Calculated properties

## Ba2Cu3O4Cl2 [I4/mmm]
SCAN results
spin moment of Cu: 0.68 μB
experimental value: ordered moment = 0.58 μB (for Cu, 5 K, neutron powder diffraction)

## CuSO4 [Pnma]
MS2 results
spin moment of Cu: 0.73 μB
experimental value: ordered moment = 0.83 μB (for Cu, 4.2 K)